We ran AM05 on Pb2RuTaO6 (lead ruthenium tantalum oxide) in #123 ((110)-plane biaxial strain: +2%, cell clamped out of plane) and found that its density of states within about 0.2 eV of the Fermi level is 0.339 states/eV per atom, its spin polarisation near the Fermi level is -30.59 % and its largest spin moment on one atom is 0.640 μB.
We ran HSEsol on the Na_Lu defect (site 2 of 2) in X1-lutetium orthosilicate (sublattice concentration 1/8) and found that its calculated widest gap near the Fermi level is 3.734 eV, its calculated gap between filled and empty levels is 1.906 eV, its net spin moment of the cell is 2 μB and its largest spin moment on one atom is 0.517 μB. Measurements on undoped Lu2SiO5 (C2/c) find an optical gap of 6.6 eV (8 K).
We ran r2SCAN+U on Sr4NiO6 in R-3c (at 600 K) and found that its frequency below which heat is carried (50%) is 61 cm-1 and its frequency below which heat is carried (90%) is 209 cm-1.
We ran r2SCAN+rVV10 on C10H28ClN5O11S in C2 and found that its nearest neighbours (H–Cl) is 2.18 Å.
We ran r2SCAN meta-GGA on ZnIr2S4 (zinc iridium sulfide) in #227 and found that its elastic constant (C11) is 188 GPa, its elastic constant (C12) is 88.3 GPa and its elastic constant (C44) is 59.1 GPa.
When intermetallic Sr4Cu2Zn3 in #12 is calculated with r2SCAN meta-GGA, the plasma frequency is 3.23 eV, the rms Fermi velocity is 4.41 ×10⁵ m/s, the resistivity times mean free path is 22.9 ×10⁻¹⁶ Ω m², the lowest plasma frequency is 2.71 eV, the highest plasma frequency is 3.86 eV and the resistivity times mean free path along best axis is 18.0 ×10⁻¹⁶ Ω m².
When In4BP5 in R3m is calculated with DFT-LDA, the calculated band gap is 0.00 eV.
We ran r2SCAN+rVV10 on melt-quenched amorphous (La2O3)0.7(Ta2O5)0.3 (remark: a learned potential made the glass) and found that its Cahill-Pohl minimum thermal conductivity at 300 K is 0.72 W/(m K), its Cahill-Pohl minimum thermal conductivity at high temperature is 0.78 W/(m K), its longitudinal speed of sound is 4.30 km/s and its transverse speed of sound is 2.16 km/s.
We ran HSEsol on Na2IrO3 in C2/m (remark: without LO-TO splitting) and found that its top optical phonon is 601 cm⁻¹.
We ran r2SCAN+SOC on alpha-manganese monosulfide and found that its magnetic anisotropy constant is -0.77 MJ/m³.
We ran r2SCAN meta-GGA on cubic yttrium(III) oxide and found that its highest mode slope is 5.3 cm-1/GPa, its highest mode Gruneisen parameter is 1.33, its least Gruneisen parameter of modes from 50 cm-1 is -0.9 and its bulk modulus is 149 GPa. Measurements on it find a bulk modulus of 149.5 GPa (single crystal, Brillouin scattering).
When intermetallic ZrPd2Cu(100) surface in #139 (film 7.9 angstroms in thickness) is calculated with WC, the density of states within about 0.2 eV of the Fermi level is 0.910 states/eV per atom.
We ran r2SCAN meta-GGA on the Cd2SeTe(001)–Ca interface and found that its interface energy is -4.65 J/m².
When a random alloy of CdGe0.125Si0.875P2 in I-42d is calculated with r2SCAN meta-GGA, the mean nearest neighbour distances (Ge–P) is 2.33 Å and the mean nearest neighbour distances (Si–P) is 2.26 Å.
When cesium osmiamate in #62 is calculated with r2SCAN meta-GGA, the nearest neighbours (Os–N) is 1.68 Å, the nearest neighbours (Os–O) is 1.74 Å and the nearest neighbours (Cs–O) is 3.12 Å.
We ran HSE06 hybrid DFT on CaCdO2 in R-3m and found that its calculated least direct gap is 3.92 eV, its calculated band gap with spin-orbit coupling is 3.35 eV, its density is 5.75 g/cm³ and its energy above competing phases is 2 meV/atom. In experiments on Cd0.5Ca0.5O (alloy, Fm-3m), the optical gap is 2.83 eV.